Simulation summary

monoclinic Rb2CdPuSe4 [P2/m, monoclinic] by HSE06 → calculated band gap 1.15 eV
rhombohedral CsCmS2 [R-3m, rhombohedral] by r²SCAN+rVV10 → mean electron mass 0.53 m_e
tetragonal Co2PtPd [P4/mmm, tetragonal], uniaxial strain ε = +0.5% along [001] by LDA → net moment 1.08 μB/atom
Sr2IrGa [R3m] by r2SCAN → bulk modulus 29 GPa
Cd4SSeTe2 [P-42m], +4.5% shear strain between [001] and [100] by PET-OMAD-S+D3(BJ) (machine-learned potential) → lowest optical phonon at the zone centre (negative if imaginary) 29.45 cm⁻¹
tetragonal Ta4Nb5In [P4/mmm, tetragonal] by r2SCAN → mean Bader charge (Ta) -0.08 e, mean Bader charge (Nb) 0.19 e, mean Bader charge (In) -0.61 e
r-BS, Br atom occupying a S lattice site (Br_S) by r²SCAN+rVV10 with HSE06 band edges → unpaired electrons (charge +1) 0.00, unpaired electrons (charge 0) 1
monoclinic Cs3Sr2USe6 [C2/m, monoclinic], T = 300 K by r²SCAN+rVV10 → frequency below which heat is carried (50%) 30 cm-1, frequency below which heat is carried (90%) 88 cm-1
tetragonal PdAu6 [P4/mmm, tetragonal] by r2SCAN → reflectance (450 nm) 51 %, reflectance (550 nm) 53 %, reflectance (633 nm) 58 %, reflectance (650 nm) 59 %
tetragonal Ni6AgAl [P4/mmm, tetragonal] by r2SCAN → volume 11.6 Å³/atom
Zr4RhGa [I422] by r2SCAN (remark: metallic, and in good metals electrons carry most of the heat) → electronic thermal conductivity by Wiedemann Franz at 300 K 10 W/(m K), bulk over shear modulus 3.30, longitudinal sound speed 4.86 km/s, transverse sound speed 2.26 km/s, mean sound speed 2.54 km/s, Debye temperature 279 K, minimum lattice thermal conductivity 0.71 W/(m K)
pyrite-type PdSb2 by HSE06 with spin–orbit coupling → undoped Seebeck coefficient (300 K) 21 μV/K, undoped Seebeck coefficient (600 K) 30 μV/K, undoped Seebeck coefficient (900 K) 30 μV/K
orthorhombic Sr2InSi2 [Cmmm, orthorhombic] by r2SCAN → interband ε2 (0.5 eV) 9.8, interband ε2 (0.75 eV) 9.0, interband ε2 (1 eV) 13, interband ε2 (1.25 eV) 14, interband ε2 (1.5 eV) 15, interband ε2 (2 eV) 13
monoclinic As2Te3 by r²SCAN+rVV10 → highest mode slope -1.4 cm-1/GPa, highest mode Gruneisen parameter -0.17, least Gruneisen parameter of modes from 50 cm-1 -0.2, bulk modulus 24 GPa; vs experiment: bulk modulus = 24 GPa (powder, high-pressure X-ray diffraction)
orthorhombic Sr3PtSn2 [Pnma, orthorhombic] by r2SCAN → states at the Fermi level 0.73 per eV per atom
orthorhombic BaPd2Sb [Pnma, orthorhombic] by r2SCAN → density 8.09 g/cm³, energy above competing phases 20 meV/atom, cohesive energy 4.01 eV/atom, states at Fermi level 0.30 per eV per atom
MnCuGa [P-62m] by r2SCAN → calculated band gap 0.00 eV
Sc3Ni2PdSn3 [P-62m] by r2SCAN → field gradient Vzz (Sc) -1.10 ×10²¹ V/m², field gradient's asymmetry (Sc) 0.13, quadrupole coupling size (Sc) 5.86 MHz, highest NQR line (Sc) 1.25 MHz, field gradient Vzz (Ni) 2.25 ×10²¹ V/m², field gradient's asymmetry (Ni) 0.00
L12 VPd3, uniaxial strain ε = +1.5% along [001] by LDA → net moment 0.30 μB/atom
orthorhombic BaZnGeSe4 [Ama2, orthorhombic], T = 300 K by r²SCAN+rVV10 → lattice thermal conductivity (a) 1.4 W/(m K), lattice thermal conductivity (b) 1.7 W/(m K), lattice thermal conductivity (c) 2.8 W/(m K)
C6H16Al2Cl4N2 [P-1] by HSE06+D3 → longest distance from Cl to its first shell of neighbours 2.114 Å
tetragonal CaLa5Zn4 [P4/mmm, tetragonal] by r2SCAN → states at the Fermi level per eV per atom of its element (Ca 3d) 0.35, states at the Fermi level per eV per atom of its element (La 5d) 1.31, states at the Fermi level per eV per atom of its element (La 4f) 0.11, states at the Fermi level per eV per atom of its element (Zn 3d) 0.018
orthorhombic Sc4PN2 [Cmcm, orthorhombic] by r2SCAN → net moment 0.11 μB/atom
cubic MgNbOsGa [F-43m, cubic] by HSE06 → calculated least direct gap 1.38 eV, calculated band gap with spin-orbit coupling 0.88 eV, calculated least direct gap with spin-orbit coupling 1.33 eV
cubic Zn2CuAs [Fm-3m, cubic] by HISS+SOC → calculated band gap 0.00 eV
herderite (CaBe(PO4)F) by r2SCAN → quadrupole coupling size (Be) 0.204 MHz, highest NQR line (Be) 0.116 MHz, field gradient Vzz (P) -2.12 ×10²¹ V/m², field gradient's asymmetry (P) 0.55, field gradient Vzz (F) 5.24 ×10²¹ V/m², field gradient's asymmetry (F) 0.88
WMoTe2S2 [P-6m2] by r²SCAN+rVV10 → mean phonon frequency (W) 155 cm-1, mean phonon frequency (Mo) 216 cm-1, mean phonon frequency (Te) 145 cm-1, mean phonon frequency (S) 312 cm-1
orthorhombic Mo2Rh5Ir [Amm2, orthorhombic] by r2SCAN → electrons per atom (filled shells, Mo 4d) 5.1, band centre from the Fermi level (filled shells, Mo 4d) -3.42 eV, electrons per atom (filled shells, Rh 4d) 8.2, band centre from the Fermi level (filled shells, Rh 4d) -3.44 eV, electrons per atom (filled shells, Ir 5d) 7.8, band centre from the Fermi level (filled shells, Ir 5d) -3.86 eV
trigonal LaRh2O6 [P-31m, trigonal], under biaxial strain of +2.4% in the (10-10) plane by PBEsol+DMFT → largest lasting moment of a d shell in the paramagnet 0.609 μB, largest instantaneous moment of a d shell 1.506 μB, mass enhancement of the quasiparticles 1.536
orthorhombic MgSb2Se4 [Cmc21, orthorhombic] by r²SCAN with spin–orbit coupling → valence spin splitting 68 meV, conduction spin splitting 19 meV
trigonal Sn3SeTe2 [P-3m1, trigonal], uniaxial strain ε = +0.5% along [0001] by r2SCAN → lowest optical phonon at the zone centre (negative if imaginary) -63.39 cm⁻¹
monoclinic Cs2Al2As2S [C2/m, monoclinic], under an applied pressure of 2 GPa by B3LYP → lowest optical phonon at the zone centre (negative if imaginary) 51.26 cm⁻¹